{"formula": "H1 Mg1 P1 Sr1", "sg": "R-3m", "xc": "DFT (r2SCAN)", "electron effective mass in the ab plane [m0]": 0.91, "electron effective mass along [001] [m0]": 3.0}
{"formula": "Pm-3m FeRh (110) on a P6₃/m Si₃N₄ (11-20) substrate", "xc": "r2SCAN+rVV10", "remark": "this method failed a lab check: work of separation", "work of separation per unit area [J/m^2]": 3.17}
{"formula": "Au2 Ge2 Nd1(101)", "sg": "I4/mmm", "case": "outermost layer a half layer of Nd, subsurface Au", "xc": "DFT (r2SCAN)", "surface energy [J/m^2]": 0.92}
{"formula": "N3 Sr2 V1", "sg": "C2/c", "case": "point defect Tb_Sr, site 8f at 0.25 0.11 0.42, in the growth that favours it most", "xc": "r2SCAN with HSE06 band edges", "remark": "further charges may be stable", "formation energy (E_F = E_g/2) [eV]": -0.50}
{"formula": "YCuO3", "sg": "Pbcm", "xc": "DFT (r2SCAN)", "V/N [Å^3/atom]": 12.1}
{"formula": "As2 Mg1 Ni3", "sg": "C2/m", "xc": "DFT (r2SCAN)", "reflectance at 450 nm [%]": 45, "reflectance at 550 nm [%]": 50, "reflectance at 633 nm [%]": 53, "reflectance at 650 nm [%]": 53}
{"formula": "Na2Mg3Pb2", "sg": "P21/m", "xc": "DFT (r2SCAN)", "density ρ [g cm⁻³]": 4.88, "atomization energy per atom [eV atom⁻¹]": 2.04, "D(E_F) [per eV per atom]": 0.073}
{"formula": "Na2Ga2GeS6", "sg": "Fdd2", "xc": "hybrid DFT (HSE06)", "theoretical smallest direct band-gap energy E_g,dir [eV]": 3.85, "experimental value": "band gap = 3.1 eV"}